DFT results

DFT (r2SCAN) run on Ag1 Cd2 F8 Zn1 (P-1, triclinic) finished: magnetic moment per atom = 0.00 μ_B/atom
r2SCAN+rVV10 run on C22H38F6MnN8O4P (P-1, triclinic) finished: magnetic moment per atom = 0.05 μ_B/atom
DFT (r2SCAN) run on Ba2 Cd2 O11 P2 Te1 (P21/c, monoclinic) finished: magnetic moment per atom = 0.00 μ_B/atom
r2SCAN+rVV10 run on CuMn2Te4 (Fd-3m) finished: magnetic moment per atom = 1.02 μ_B/atom
r2SCAN+rVV10 run on Cs2 Li2 Rb1 Te2 (P4/nmm, tetragonal) finished: magnetic moment per atom = 0.00 μ_B/atom
DFT (LDA) run on BaOsF6 (R-3m) finished: magnetic moment per atom = 0.25 μ_B/atom
DFT (r2SCAN) run on As8 In2 Th9 (R-3m, rhombohedral) finished: magnetic moment per atom = 0.00 μ_B/atom
r2SCAN+U+rVV10 run on Cl6 Cu2 K2 Rb1 (C2/m, monoclinic) finished: magnetic moment per atom = 0.09 μ_B/atom
DFT (PBEsol) run on MnCo3Pd (Imm2), -3.6% biaxial strain in the (010) plane, other dimensions held (remark: doubtful) finished: magnetic moment per atom = 0.48 μ_B/atom
SOGGA run on FeB-type MnB (Pnma), spins up-up-down-down finished: magnetic moment per atom = 0.00 μ_B/atom [measured: MnB (Pnma): saturation moment per atom = 0.93 μB (VSM)]
r2SCAN+rVV10 run on Cu1 Mn1 P2 Se6 (C2, monoclinic) finished: magnetic moment per atom = 0.40 μ_B/atom
DFT (r2SCAN) run on Ge1 O6 Pt2 (Pnnm, orthorhombic) finished: magnetic moment per atom = 0.00 μ_B/atom
DFT (r2SCAN) run on GdSb3O9 (P21/m) finished: magnetic moment per atom = 0.00 μ_B/atom
hybrid DFT (HSE06) run on Y2Ru2O7 pyrochlore, -3% biaxial strain in the (001) plane (remark: doubtful: the run may have ended in a false, metastable or unconverged electronic or spin state) finished: magnetic moment per atom = 0.00 μ_B/atom
r2SCAN+U run on Ac1 Cs1 F6 Ni1 (Imma, orthorhombic) finished: magnetic moment per atom = 0.00 μ_B/atom
DFT (r2SCAN) run on Bi2 Mg1 O5 (Pbca, orthorhombic) finished: magnetic moment per atom = 0.00 μ_B/atom